DFT results

When wurtzite InP (space group P63mc) is calculated with r2SCAN, the mean atomic volume is 25.7 Å^3/atom. Experimentally, InP (F-43m) has a volume of 25.41 Å³/atom (diffraction).
We ran r2SCAN+rVV10 on cubic PbTe(111) deposited on cubic PbF<sub>2</sub>(111), coincidence cell 3 and found that its work of separation W<sub>sep</sub> is 0.247 J/m2, its shortest interatomic distance across the interface is 2.57 angstrom and its dipole-induced potential shift at the interface is 0.169 eV.
We ran r2SCAN on RbK3As2O5 (space group Cm) and found that its convex hull distance ΔE<sub>hull</sub> is 27 meV/atom, its atomisation energy per atom is 3.83 eV/atom and its crystal density is 3.29 g/cc.
We ran HSE06 on Cs2AgSc3F12 (space group R-3m) and found that its calculated minimum direct band gap is 5.62 eV, its calculated electronic band gap E<sub>g</sub> with SOC included is 5.40 eV and its calculated spin-orbit-corrected direct band-gap energy is 5.50 eV.
When rubidium samarium erbium sulfide (Rb<sub>2</sub>SmErS<sub>4</sub>) (space group P2/m, No. 10) is calculated with r2SCAN+rVV10 shifted to the HSE06 gap, the RI (λ = 589 nm, ⊥ ab plane) is 2.18, the refractive index along the b axis at 589 nm is 2.30 and the real part of the refractive index for E ∥ a at 589 nm is 2.30.
We ran r2SCAN on niobium nitride (Nb<sub>2</sub>N) (space group Pnnm, No. 58) and found that its electron occupation of the 4d subshell per niobium atom is 3.9, its mean energy of the filled niobium 4d states measured from the Fermi level is -2.90 eV, its electron occupation of the 2p subshell per nitrogen atom is 4.0 and its mean energy of the filled nitrogen 2p states measured from the Fermi level is -6.15 eV.
When Tl3GaBr6 (space group Cmc21) is calculated with r2SCAN+rVV10, the convex hull distance ΔE<sub>hull</sub> is 54 meV/atom, the atomisation energy per atom is 2.82 eV/atom, the crystal density is 5.28 g/cc and the ΔE<sub>f</sub> with SOC is -0.875 eV/atom.
We ran HSE06 on Ag<sub>3</sub>Br<sub>2</sub>F<sub>6</sub>P (space group C2/m, No. 12) and found that its calculated bandgap energy is 3.20 eV.
We ran r2SCAN+rVV10 on rubidium beryllium manganese sulfide (Rb<sub>2</sub>BeMnS<sub>4</sub>) (space group Fddd, No. 70) and found that its size of the Be NMR quadrupolar coupling C<sub>Q</sub> is 0.016 MHz, its position of the highest-frequency peak in the beryllium NQR spectrum is 0.008 MHz, its EFG V<sub>zz</sub> (Mn) is 1.23 ×10²¹ V/m², its asymmetry parameter η of the Mn EFG tensor is 0.34, its size of the Mn NMR quadrupolar coupling C<sub>Q</sub> is 9.81 MHz and its position of the highest-frequency peak in the manganese NQR spectrum is 2.88 MHz.
We ran r2SCAN on yttrium scandium hafnium phosphide (YSc<sub>2</sub>HfP<sub>4</sub>) (space group P2/m, No. 10) and found that its ρλ along the worst axis is 22.6 ×10⁻¹⁶ Ω m².
We ran r2SCAN+rVV10 on cesium lead sulfide (Cs<sub>6</sub>PbS<sub>4</sub>) (space group P6<sub>3</sub>mc, No. 186) and found that its vibrational free energy F<sub>vib</sub> at T = 50 K is 14 meV/atom, its vibrational free energy F<sub>vib</sub> at T = 100 K is 3 meV/atom, its vibrational free energy F<sub>vib</sub> at T = 200 K is -33 meV/atom, its vibrational free energy F<sub>vib</sub> at T = 298 K is -80 meV/atom, its vibrational free energy F<sub>vib</sub> at T = 600 K is -271 meV/atom and its vibrational free energy F<sub>vib</sub> at T = 1000 K is -584 meV/atom.
We ran r2SCAN shifted to the HSE06 gap on monoclinic CuF<sub>2</sub> and found that its long-wavelength refractive index is 1.62, its high-frequency dielectric constant is 2.62, its RI at 589 nm is 1.64, its birefringence Δn at long wavelengths is 0.115, its Δn at 589 nm is 0.126 and its Abbe no. is 32.
When TlS (space group Fm-3m) is calculated with r2SCAN, the crystal density is 8.07 g/cc, the ΔE vs. competing phases is 59 meV/atom, the atomisation energy per atom is 2.80 eV/atom and the total density of states (TDOS) at E<sub>F</sub> is 0.58 per eV per atom. Experimentally, TlS (tetragonal, I4/mcm) has a density of 7.62 g/cm³.
When Ir<sub>2</sub>AuIn<sub>4</sub> intermetallic (space group R-3m, No. 166) is calculated with r2SCAN, the plasma frequency is 4.74 eV, the root-mean-square Fermi velocity is 6.46 ×10⁵ m/s, the λ × ρ<sub>0</sub> is 15.1 ×10⁻¹⁶ Ω m², the smallest intraband plasma frequency is 4.22 eV, the Drude plasma energy (maximum over directions) is 4.98 eV and the ρλ product along the best axis is 14.4 ×10⁻¹⁶ Ω m².
We ran r2SCAN on Pd<sub>5</sub>CuZn<sub>4</sub> intermetallic (space group P4/mmm, No. 123) and found that its CIELAB lightness L* is 80, its CIE a* is 3, its CIE b* is 6 and its colour coordinate C* (CIELAB) is 7.
We ran r2SCAN+rVV10 on a (120) slab of Cs<sub>3</sub>AgSn<sub>4</sub> intermetallic (space group Pmmn, No. 59) (remark: perhaps lowered by a distortion) and found that its surface energy γ is 0.30 J/m2.
When MnNiAl<sub>2</sub> intermetallic (space group I4/mmm, No. 139) is calculated with r2SCAN, the calculated bandgap energy is 0.00 eV.
When a (100) slab of barium yttrium oxide (BaY<sub>2</sub>O<sub>2</sub>) (space group I4/mmm, No. 139) (7.9 Å thick film) is calculated with r2SCAN, the mean nearest-neighbour (NN) spacing is 2.517 angstrom, the film thickness t from the outermost nuclear positions is 5.774 angstrom and the minimum distance between any two atoms is 2.153 angstrom.
When Sc<sub>6</sub>GaSn<sub>2</sub> intermetallic (space group P-62m, No. 189) is calculated with r2SCAN, the formation energy per atom is -0.63 eV/atom.
When Y3LuSb2Te2 (space group Cm) is calculated with r2SCAN, the mean nearest-neighbour (NN) distance of yttrium for a coordination number of 6 is 3.094 angstrom and the mean nearest-neighbour (NN) distance of lutetium for a coordination number of 6 is 3.044 angstrom.
When potassium nickel chloride (KNiCl<sub>3</sub>) (space group P6<sub>3</sub>cm, No. 185) is calculated with r2SCAN+U and HSE06, the high-frequency dielectric constant is 2.88, the ε<sub>ionic</sub> is 5.75, the refraction index is 1.70, the birefringence Δn is 0.101, the sub-bandgap reflectance is 0.067 and the high-frequency polarizability α<sub>∞</sub> is 11.1 Å³ per formula unit.
We ran LDA on MoPt (space group P4/mmm) and found that its density of states within about 0.2 eV of the Fermi energy is 0.869 states/eV per atom and its average v<sub>F</sub> is 4.675 10⁵ m/s.
We ran r2SCAN and HSE06 on CoSF (space group P2/m) and found that its total (electronic + ionic) dielectric constant is 7.8.
We ran r2SCAN on ScAgLiAl intermetallic (space group F-43m, No. 216) and found that its bulk modulus B is 81 GPa.
When SrAg<sub>2</sub>In<sub>6</sub> intermetallic (space group P4/mmm, No. 123) is calculated with r2SCAN, the Ag–Ag nearest-neighbor distance is 2.69 angstrom, the NN Ag–In separation is 2.88 angstrom, the In–In nearest-neighbor distance is 3.20 angstrom and the NN Sr–Ag separation is 3.48 angstrom.
We ran HSE06 with spin–orbit coupling on SSe<sub>2</sub>Sn<sub>4</sub>Te (space group P2/m, No. 10) and found that its undoped Seebeck coefficient along the best-conducting direction at room temperature is -46 uV/K, its undoped Seebeck coefficient along the best-conducting direction at 600 K is -28 uV/K, its undoped Seebeck coefficient along the best-conducting direction at 900 K is 9 uV/K, its intrinsic Seebeck coefficient along the second most conductive axis at room temperature is -46 uV/K, its intrinsic Seebeck coefficient along the second most conductive axis at 600 K is -25 uV/K and its intrinsic Seebeck coefficient along the second most conductive axis at 900 K is 7 uV/K.
When molybdenum telluride (MoTe<sub>2</sub>) (space group R-3m, No. 166) (temperature: 300) is calculated with r2SCAN+rVV10, the c-axis κ<sub>lat</sub> at room temperature from first-principles Boltzmann transport (r²SCAN) is 1.20 W/m·K. When MoTe2 (P63/mmc) is measured, the thermal conductivity is 2.5 W/(m K) (single crystal, along c, 300 K, TDTR).
We ran PBEsol on yttrium nickel germanide (YNi<sub>2</sub>Ge) (space group P6<sub>3</sub>/mmc, No. 194) and found that its bulk modulus B is 104 GPa.
We ran r2SCAN on Ag<sub>3</sub>Sn intermetallic (space group Cmcm, No. 63) and found that its 44 component of the elastic stiffness tensor in Voigt notation is 29.1 GPa, its 55 component of the elastic stiffness tensor in Voigt notation is 31.0 GPa and its 66 component of the elastic stiffness tensor in Voigt notation is 22.9 GPa.
We ran HSE06 on manganese oxide (MnO) (space group I-4m2, No. 119) and found that its net spin moment is 0.00 μB/atom.
We ran r2SCAN+rVV10 on cesium gallium antimonide (Cs<sub>2</sub>GaSb<sub>2</sub>) (space group Pnma, No. 62) and found that its highest phonon frequency ω<sub>max</sub> is 251 cm⁻¹, its highest zone-center longitudinal optical phonon frequency is 251 cm⁻¹, its phonon band center is 90 cm⁻¹, its Debye temperature from the mean phonon frequency is 173 K, its maximum phonon gap is 71 cm⁻¹ and its phonon zero-point energy E<sub>ZP</sub> is 16.7 meV/atom.
We ran r2SCAN+rVV10 on Pm-3m MgAg(110) on P63/mmc MoSe2(0001) (remark: this method failed a lab check: work of separation) and found that its work of separation W<sub>sep</sub> is 0.67 J/m2.